Simulation summary

| compound | space group | system | theory | remark | highest optical phonon frequency at Γ [cm^-1] | lab value |
|---|---|---|---|---|---|---|
| TaNbCu3Ru3 | P4mm | using the TaNbCu3Al3 cell parameters | r²SCAN | without LO-TO splitting | 216 | - |
| HfNb3C4 | Cmmm | - | PET-OMat-S (machine-learned potential) | without LO-TO splitting | 672 | - |
| SnBSe3 | P1 | - | r2SCAN+rVV10 | without LO-TO splitting | 645 | - |
| FrKI2 | R-3m | - | GGA-PBEsol | without LO-TO splitting | 103 | - |
| cubic LaTiO3 | Pm-3m | - | GGA-PBEsol | without LO-TO splitting | 644 | LaTiO3 (Pnma): highest zone-centre phonon 655 cm⁻¹ (300 K, polarized micro-Raman) |
| CaZn2GaSi | I4mm | using the SrZn2GaSi cell parameters | r²SCAN | without LO-TO splitting | 328 | - |
| TlSbF6 | R-3m | - | r²SCAN | without LO-TO splitting | 630 | - |
| Zr2AgAl | Pmm2 | - | GGA-PBEsol | without LO-TO splitting | 278 | - |
| MgCdZn2S4 | P-42m | ε_biax = -2% in the (001) plane | DFT-LDA | without LO-TO splitting | 386 | - |
| BaPb3S4 | Cmmm | uniaxial strain ε = -0.8% along [010] | r²SCAN | without LO-TO splitting | 254 | - |
| D03 Mn3Ga | Fm-3m | - | GGA-PBEsol | not the ground state; without LO-TO splitting | 292 | - |
| Ca2YSe3 | P-3m1 | - | HSE | without LO-TO splitting | 245 | - |
| NbW3Al4 | Pm | using the Ti3NbAl4 cell parameters | MACE-MPA-0 (machine-learned potential) | without LO-TO splitting | 276 | - |
| Y2O2(O2) | C2/m | - | r²SCAN | without LO-TO splitting | 897 | - |
| Cs2AlF5 | P4/mmm | - | PET-MAD-S 1.6+D3(BJ) (machine-learned potential) | without LO-TO splitting | 619 | - |
| orthorhombic PtSi | Pnma | +2.25% shear strain between [010] and [100] | GGA-PBEsol | without LO-TO splitting | 405 | - |
| ZnAl2O4 spinel | Fd-3m | - | r²SCAN | without LO-TO splitting | 781 | highest zone-centre phonon 758 cm⁻¹ (single crystal, Raman) |
| Mn2AsO6 | P321 | - | r2SCAN+U | has imaginary modes; without LO-TO splitting | 727 | - |
| SiGeCl4 | Pmn21 | ε_biax = +3% in the (100) plane | rVV10 | without LO-TO splitting | 569 | - |
| In2Al2P3As | Amm2 | - | r²SCAN | without LO-TO splitting | 410 | - |
| SnGe2O6 | P-31m | - | r²SCAN | without LO-TO splitting | 753 | - |
| KAgZrF6 | P312 | pressurized to 5 GPa | GGA-PBEsol | without LO-TO splitting | 583 | - |
| HfPt7 | I4/mmm | - | MACE-MPA-0 (machine-learned potential) | without LO-TO splitting | 164 | - |
| rock-salt ScP | Fm-3m | - | HISS | without LO-TO splitting | 304 | - |
| InAl5N6 | R3 | - | GGA-PBEsol | without LO-TO splitting | 737 | - |
| HgZn4SeTe4 | R3m | - | PET-OMat-S+D3(BJ) (machine-learned potential) | without LO-TO splitting | 218 | - |
| CsGaAsH | P3m1 | using the CsGaPH cell parameters | GGA-PBEsol | without LO-TO splitting | 1669 | - |
| K2S2O5 | P21/m | - | r²SCAN | without LO-TO splitting | 1177 | - |
| YBiSbInO6 | R3 | at 2 GPa | r²SCAN | without LO-TO splitting | 668 | - |
| SrCu2Te2 | I4/mmm | - | GGA-PBEsol | without LO-TO splitting | 146 | - |
| antiperovskite Sc3InN | Pm-3m | - | MACE-MPA-0 (machine-learned potential) | without LO-TO splitting | 378 | - |
| PtTe2 | Pnnm | - | HSE | without LO-TO splitting | 159 | - |